crystal	space group	system	experiment	functional	remark	result
SnZrAg2	P4/mmm, #123	-	-	r²SCAN	-	Vzz(Sn) 27.1 ×10²¹ V/m²; electric field gradient asymmetry η at the tin nucleus 0.00
SnNiCa	P4/nmm, #129	-	-	LDA	-	DOS near EF (about ±0.2 eV) 0.705 states/eV per atom
Pb4Mg3S3Se4	R3m, #160	+1.12% shear strain between [11-20] and [0001]	-	r²SCAN	-	nearest-neighbor distance averaged over all atoms 2.832 Å; shortest S nearest-neighbour distance 2.665 Å; maximum distance from S to its first-shell neighbors 3.027 Å
In2CuHf	P4/mmm, #123	-	-	r²SCAN	-	elastic constant C11 165 GPa; elastic constant C12 76.5 GPa; elastic constant C13 74.0 GPa; elastic constant C33 174 GPa; elastic constant C44 66.5 GPa; elastic constant C66 61.9 GPa
ZrCaGeO5	P-1, #2	-	-	r²SCAN	-	electron polaron level below the CBM 2.48 eV; stabilization energy due to electron self-trapping 0.39 eV; Zr-site electron polaron level below the conduction band edge 0.00 eV
MnTe2 (010)	Pnnm, #58	-	-	r²SCAN	-	E_vac − EF 4.41 eV
Ag6MgSc2	C2/m, #12	-	-	r²SCAN	-	width of the photon-energy range with hyperbolic dispersion 0.00 eV; average interband contribution to Im(ε) in the 800–2500 nm range 27
BaGa2Se4	Cccm	Ga vacancy, in the growth that favours it most	-	r²SCAN+rVV10 with HSE06 band edges	-	formation energy E_f of the defect with charge -3 for a Fermi level at the top of the valence band 7.42 eV
PtZrS2Se2	P-3m1, #164	-	-	HSE12	-	theoretical minimum vertical band gap 1.631 eV
BiIrO3	C2/c	-	-	r²SCAN+rVV10	-	volume 13.7 Å³ per atom
FeRuP4	P2/m, #10	-	-	MACE-MPA-0 (machine-learned potential)	-	volume 13.7 Å³ per atom
Pt(110) [Fm-3m] on top of InGaO3(11-20) [P63/mmc], fit 2	-	-	-	r²SCAN+rVV10	-	shortest interatomic distance across the interface 2.12 Å; interface dipole Δ 1.10 eV
V2CeO5	Pbam, #55	-	-	r²SCAN	-	shear modulus 74 GPa; elastic modulus (E) 195 GPa
I-42d CdSnP2(100) on F-43m ZnSe(100), fit 2	-	-	-	r²SCAN+rVV10	-	work of separation 2.25 J/m^2; shortest interatomic distance across the interface 2.26 Å
SnTl4S3	P21/c, #14	-	SnTl4S3 (P4/ncc): density 7.85 g/cm³ (directly measured density)	r²SCAN+rVV10	-	density ρ 7.74 g cm⁻³; energy of cohesion 3.20 eV atom⁻¹
Bi2Sr2O7	Imma, #74	-1.6% uniaxial strain along [001]	-	M06-SX	-	theoretical minimum vertical band gap 2.415 eV
ilmenite-type SnCaO3	-	Ca-site Ba, 1 in 6	undoped SnCaO3 (R-3): band gap 4.4 eV (powder, optical absorption)	B1WC	-	theoretical largest eigenvalue gap in the neighborhood of the Fermi level 4.333 eV; theoretical HOMO-LUMO gap 4.333 eV
CoZnMg14O16	P4/mmm, #123	at 600 K	-	r²SCAN+U	-	κL along a 13 W m⁻¹ K⁻¹; lattice thermal conductivity κl in the b direction 13 W m⁻¹ K⁻¹; κL,c 13 W m⁻¹ K⁻¹
Ti2GaSi3	Amm2	-	-	r²SCAN	-	elastic constant C44 113 GPa; elastic constant C55 115 GPa; elastic constant C66 145 GPa
InRh2Gd	P4/mmm, #123	-	-	r²SCAN	-	PDOS(EF) of gadolinium 5d orbitals per eV per atom of Gd 0.085; PDOS(EF) of gadolinium 4f orbitals per eV per atom of Gd 0.009; PDOS(EF) of rhodium 4d orbitals per eV per atom of Rh 0.13; PDOS(EF) of indium 5s orbitals per eV per atom of In 0.075; PDOS(EF) of indium 5p orbitals per eV per atom of In 0.20
Sr2LiNH2	Pnma, #62	holes in the valence band	-	HSE06 with spin–orbit coupling	The holes are so heavy that they may hop rather than move in bands, which the calculation assumes	maximum S²σ/τ at room temperature 21 ×10¹⁰ W/(m K² s); maximum S²σ/τ at 600 K 21 ×10¹⁰ W/(m K² s); maximum S²σ/τ at 900 K 18 ×10¹⁰ W/(m K² s)
TiTaIr2	P4/mmm	-	-	LDA	-	DOS near EF (about ±0.4 eV) 0.627 states/eV per atom
SnSr2S4	Ama2, #40	holes in the valence band	-	HSE06 with spin–orbit coupling	-	thermoelectric power at 600 K and a carrier density of 1e+18 cm⁻³ 734 uV/K; thermoelectric power at 600 K and a carrier density of 1e+19 cm⁻³ 536 uV/K; thermoelectric power at 600 K and a carrier density of 1e+20 cm⁻³ 339 uV/K; thermoelectric power at 600 K and a carrier density of 1e+21 cm⁻³ 150 uV/K
MgZnSi2P4	I-4	-	-	r²SCAN+D3(BJ)	-	conduction-band effective mass 0.33 m₀